DFT results

## tetragonal PPbPt5 (P4/mmm, No. 123), -2.4% equibiaxial strain in (110)
rev-vdW-DF2 results
theoretical band-gap energy: 0.00 eV

## orthorhombic InO14P4Sb (Pna21, No. 33)
DFT (r2SCAN) results
Froehlich coupling parameter of the electron polaron: 2.99
electron polaron binding energy Ep: 221 meV
electron polaron effective mass: 1.9 m_0
average energy of the polar longitudinal-optic modes: 71 meV

## CoPtF6 (R-3), (10-10) surface, 7.2 Å film
r2SCAN+rVV10 results
remark: doubtful: it includes the strain energy of another functional's geometry
specific surface energy: 1.04 J/m^2

## rhombohedral Mg27S4Se7Te16 (R3m, No. 160)
a hybrid's calculation of manganese's light (HSE06 ΔSCF on r2SCAN+U's structure, scaled to measurement) results
Mn²⁺ emission energy: 2.29 eV

## tetragonal Sn2TaV5 (P-4m2, No. 115)
r2SCAN with spin–orbit coupling results
mL(Ta) with spins along the c direction: -0.008 μB
Ta orbital magnetic moment (spin quantization axis along [1 −1 0]): -0.012 μB

## LaCo2SbN (Cmcm)
DFT (r2SCAN) results
Vzz at the N nucleus: -0.66 ×10²¹ V/m²
electric field gradient asymmetry η at the nitrogen nucleus: 0.89
absolute value of the nuclear quadrupole coupling constant of nitrogen: 0.324 MHz
highest N NQR frequency: 0.315 MHz

## monoclinic Ca2PaSb4Y (P2/m, No. 10)
r2SCAN+rVV10 results
hull distance: 7 meV/atom
cohesion energy: 4.46 eV per atom
density: 5.97 g/cm^3
SOC-corrected formation energy: -1.125 eV per atom

## melt-quenched amorphous ZrO (atomic ratio Zr:O = 33.3:66.7), Zr-site W (W_Zr), mean of the individual site values
DFT (r2SCAN) results
remark: the same calculation in HSE06 failed its lab check; a learned potential made the glass
transition level ε(+2/+1) measured from the VBM: 2.39 eV
transition level ε(+1/0) measured from the VBM: 2.94 eV
transition level ε(0/-1) measured from the VBM: 3.49 eV

## ZnS (P3m1), Si substituting for S (site 6 of 8), 1 in 24
DFT (PBEsol) results
remark: doubtful
net spin magnetic moment per cell: 0.241 μB
highest spin moment of any atom: 0.043 μB

## rhombohedral Ca6NP3 (R-3, No. 148)
r2SCAN+rVV10 results
F_vib including zero-point energy at 50 K: 39 meV/atom
F_vib including zero-point energy at 100 K: 37 meV/atom
F_vib including zero-point energy at 200 K: 22 meV/atom
F_vib including zero-point energy at 298 K: -2 meV/atom
F_vib including zero-point energy at 600 K: -119 meV/atom
F_vib including zero-point energy at 1000 K: -332 meV/atom

## cubic I6KRb2Sc (Fm-3m, No. 225)
r2SCAN+rVV10 shifted to the HSE06 gap results
direct optical absorption onset E_onset at 10 μm⁻¹: 3.93 eV
direct contribution to the absorption coefficient at 589 nm: 0.00 per μm
maximum theoretical PV efficiency for a 0.5-micrometer-thick absorber (direct absorption only): 0.6 %

## triclinic AlCa2Sn3 (P1, No. 1)
optB86b-vdW results
density of states within about 0.4 eV of the Fermi energy: 0.477 states/eV per atom